{"compound": "Nb3S4", "space_group": "P63/m", "method": "r2SCAN", "average volume per atom [A^3/atom]": 19.5}
{"compound": "PdPt3S4", "space_group": "Fmmm", "method": "r2SCAN", "average volume per atom [A^3/atom]": 18.7}
{"compound": "Al1 Ga1 P2", "space_group": "#156", "system": "(0001) biaxial strain, ε = +2%", "method": "PBEsol+D3", "average volume per atom [A^3/atom]": 20.9}
{"compound": "CsGeF3", "space_group": "R3m", "method": "r2SCAN", "average volume per atom [A^3/atom]": 21.3}
{"compound": "As1 S2 Y3", "space_group": "#164", "method": "PBEsol", "average volume per atom [A^3/atom]": 21.5}
{"compound": "Cl6 K2 Ni1 Pd1", "space_group": "#225", "method": "r2SCAN+U+rVV10", "average volume per atom [A^3/atom]": 23.0}
{"compound": "Au1 Br2 F1", "space_group": "#12", "method": "r2SCAN+rVV10", "average volume per atom [A^3/atom]": 28.9}
{"compound": "Si3 Sn1", "space_group": "#115", "system": "under uniaxial strain of -1.6% in the [100] direction", "method": "r2SCAN", "average volume per atom [A^3/atom]": 23.2}
{"compound": "hexagonal Na3Sb", "space_group": "P63/mmc", "method": "BLYP+D3(BJ)", "average volume per atom [A^3/atom]": 26.1, "expt.": "volume 29.48 Å³/atom (diffraction)"}
{"compound": "B1 Ga1 P2", "space_group": "#156", "system": "(0001) biaxial strain, ε = +3%", "method": "PBE", "average volume per atom [A^3/atom]": 17.0}
{"compound": "D022 Pd3In", "method": "r2SCAN+rVV10", "average volume per atom [A^3/atom]": 15.8}
{"compound": "Fe2 Ru1", "space_group": "#69", "method": "PBE", "average volume per atom [A^3/atom]": 12.7}
{"compound": "HfSn3Se8", "space_group": "Pmmm", "method": "PBEsol", "average volume per atom [A^3/atom]": 25.2}
{"compound": "Ag2 Br1 Cl1", "space_group": "#123", "method": "r2SCAN", "average volume per atom [A^3/atom]": 22.8}
{"compound": "As3 Sn2 Zn1", "space_group": "#44", "method": "r2SCAN+rVV10", "average volume per atom [A^3/atom]": 26.4}
{"compound": "Cu2 I3 Tl1", "space_group": "#63", "method": "r2SCAN+rVV10", "average volume per atom [A^3/atom]": 31.3}
{"compound": "Li2 O6 Sn1 Te1", "space_group": "#34", "method": "r2SCAN+rVV10", "average volume per atom [A^3/atom]": 10.8, "expt.": "volume 10.89 Å³/atom (diffraction)"}
{"compound": "In1 Na1 Se1", "space_group": "#123", "method": "SevenNet-0 (machine-learned potential)", "average volume per atom [A^3/atom]": 33.1}
{"compound": "InAl3As4", "space_group": "P-43m", "system": "+1.5% uniaxial strain along [001]", "method": "PBE", "average volume per atom [A^3/atom]": 25.0}
{"compound": "rock-salt ScS", "space_group": "Fm-3m", "method": "PBEsol", "average volume per atom [A^3/atom]": 17.0, "expt.": "volume 17.23 Å³/atom (diffraction)"}
{"compound": "BiSeI (bismuth selenoiodide)", "space_group": "#186", "method": "HSE06+D3", "average volume per atom [A^3/atom]": 32.5, "expt.": "BiSeI (Pnma): volume 32.34 Å³/atom (293 K, diffraction)"}
{"compound": "La2CuPdO2", "space_group": "R3m", "method": "PBE", "average volume per atom [A^3/atom]": 19.2}
{"compound": "Ac1 N1 O2 Si1", "space_group": "#5", "method": "r2SCAN", "average volume per atom [A^3/atom]": 15.3}
{"compound": "Ce12 Ni2 Sn3", "space_group": "#139", "method": "r2SCAN", "average volume per atom [A^3/atom]": 26.8}